crystal  symmetry  case  theory  result  experiment
Na3Cu(CO3)(PO4)  P2_1/m, #11  -  r²SCAN+U  largest local spin moment inside an integration sphere 0.73 μB  -
SrNi2Ga9  P6/mmm  -  r²SCAN  magnitude of CQ(Ni) 5.14 MHz; position of the highest-frequency peak in the nickel NQR spectrum 2.57 MHz  -
SrCa3Sn4O12  Pm  -  r²SCAN shifted to the HSE06 gap  nb(589 nm) 1.95; RI at 589 nm (11° from the c axis) 1.96; real part of the refractive index at 589 nm with the electric field 11° off the a axis 1.96  -
Ir2SnSb  Pmc2_1, #26  -  r²SCAN  color coordinate L* 76; CIELAB red-green coordinate a* 0.00; CIELAB b* (+ yellow, − blue) 5; chroma in the CIE L*a*b* colour space 5  -
BaPdZnGa  R3m  -  r²SCAN  atomic volume 24.6 Å^3/atom  -
cassiterite (SnO2)  -  In_Sn–Sb_Sn  HSE  net magnetic moment of the defect with charge +1 1 μB; net magnetic moment of the defect with charge 0 0 μB  -
ThPS  P4/nmm  -  HSE  calculated VBM–CBM gap 0.00 eV  band gap = 0 eV (metallic, no gap)
ordered InAs0.2Sb0.8  Cm, #8  -  LDA  atomic volume 32.4 Å^3/atom  -
Ba4Ti3O10  Fmm2, #42  -  r²SCAN  bulk modulus 105 GPa  -
Fr2Sn3Te5  C2/m  -  r²SCAN+rVV10  Te 5p-band center vs. VBM (occupied states) -2.05 eV  -
Ba2SnTe2S2  P2_1/m, #11  at 300 K  r²SCAN+rVV10  cutoff frequency for 50% of the phonon heat transport in 100 nm grains 32 cm^-1; cutoff frequency for 90% of the phonon heat transport in 100 nm grains 108 cm^-1  -
Au(001) coating on ZrO2(101) (tetragonal zirconia structure)  -  -  r²SCAN+rVV10  interlayer distance at the interface 2.08 Å  -
WNi2  Immm  -  PBEsol+DMFT  maximum long-time d-shell magnetic moment in the paramagnetic phase 0.054 μB; maximum short-time (τ = 0) d-shell moment 1.046 μB; quasiparticle mass enhancement 1/Z 1.200  -
Pt5Ga3  Cmmm, #65  -  r²SCAN  spectral position of the reflectivity minimum 620 nm; reflectance at the local minimum of the reflection spectrum 49 %  -
orthorhombic SiS2  -  -  r²SCAN+rVV10  κL along the highest-κ direction at 300 K (r2SCAN, BTE) 35.25 W m⁻¹ K⁻¹  -
Sr2PbS3  P-3m1  -  PET-MAD-S 1.6 (machine-learned potential)  modulus of rigidity (Hill average) 33.28 GPa; isotropic Young's modulus in the Voigt–Reuss–Hill (VRH) scheme 82.61 GPa; single-crystal elastic constant C11 94.90 GPa; single-crystal elastic constant C12 28.43 GPa; single-crystal elastic constant C13 36.77 GPa; single-crystal elastic constant C33 85.16 GPa  -
c-BN  -  Be_B–Be_B  r²SCAN  binding energy (positive means attraction) for Be_B⁻ + Be_B⁻ ⇌ (Be_B–Be_B)²⁻ -0.78 eV  -
Y8CuGe5  I-4  -  r²SCAN  DOS(EF) 0.43 per eV per atom  -
alpha-Li2Te2O5  -  -  r²SCAN+rVV10  shortest Te–O bond length 1.86 Å; shortest Li–O bond length 1.93 Å  -
Ag3BiTe3  R-3, #148  (10-11) face, top layer Te, then Ag  r²SCAN+rVV10  change in distance of the outermost Te atoms from the slab midplane on relaxation 0.23 Å  -
Rb2SmTmO4  P2/m  -  r²SCAN  effective electron mass at 5° to the [10−1] direction 0.49 mₑ; effective electron mass at 2° to the [101] direction 0.69 mₑ; electron effective mass along b 0.70 mₑ  -
ScZnGa  P6_3/mmc, #194  -  r²SCAN  Sc 3d partial density of states at the Fermi level per eV per Sc atom 1.26; Zn 3d partial density of states at the Fermi level per eV per Zn atom 0.026; Ga 4s partial density of states at the Fermi level per eV per Ga atom 0.010; Ga 4p partial density of states at the Fermi level per eV per Ga atom 0.36  -
Cs5AgCl4  I4/mmm  -  HSE  wavenumber of the lowest-lying optical phonon at the Brillouin zone centre (negative if imaginary) 16.51 cm^-1  -
AgScTe2O8  Cmmm  -  r²SCAN  ratio of bulk to shear moduli (K/G) 2.72; longitudinal sound velocity 6.12 km/s; vt 3.04 km/s; mean sound velocity vm 3.41 km/s; TD 436 K; minimum lattice thermal conductivity 1.3 W m⁻¹ K⁻¹  -
K3Co2O4  C2/c  -  r²SCAN+U shifted to the HSE06 gap  calculated offset of the absorption onset above the band gap 0.09 eV; photon energy at which the direct absorption coefficient reaches 10 μm⁻¹ 2.72 eV; absorption coefficient at 589 nm from direct transitions 0.00 per μm; theoretical maximum power conversion efficiency of a 0.5 μm thick solar cell from direct absorption 8.4 %  -
W2NiB2  Immm, #71  -  PBEsol + SOC  intrinsic resistivity at 300 K 39.0 μΩ cm  -
Cs3AlTe3  P2_1/c, #14  at 300 K  r²SCAN+rVV10  cutoff frequency for 50% of the phonon heat transport in 100 nm grains 17 cm^-1; cutoff frequency for 90% of the phonon heat transport in 100 nm grains 71 cm^-1  -
AgS2O5  C2/c, #15  -  r²SCAN+D3(BJ)  atomic volume 15.2 Å^3/atom  -
Mg3MnO4  Pmmm, #47  -  r²SCAN+U  n-type DOS effective mass 0.36 mₑ; conduction band effective density of states Nc at 300 K 5.3e+18 per cm³; energy of the next same-spin conduction band above the lowest conduction band 1.36 eV; effective hole mass 2.4 mₑ; mdh* 6.6 mₑ; effective density of states at the valence band edge at 300 K 4.3e+20 per cm³  -
TaNiPt  Amm2, #38  1 + 1 superlattice  GGA-PBEsol  atomic volume 14.5 Å^3/atom  -
GeO2  P6322  -  r²SCAN shifted to the HSE06 gap  long-wavelength refractive index 1.55; high-frequency dielectric constant 2.39; refractive index n (λ = 589 nm) 1.56; birefringence Δn at long wavelengths 0.008; refractive-index anisotropy at 589 nm 0.009; νd 50  GeO2 (P42/mnm): electronic permittivity = 4.4 (along c); GeO2 (amorphous): refractive index = 1.607 (at 589 nm); GeO2 (hexagonal, P3121): size of the birefringence = 0.04
Y2Mg3Ga4  Cmce, #64  -  r²SCAN  average Bader volume per Y atom 18.3 Å³; average Bader volume per Mg atom 7.2 Å³; average Bader volume per Ga atom 32.4 Å³  -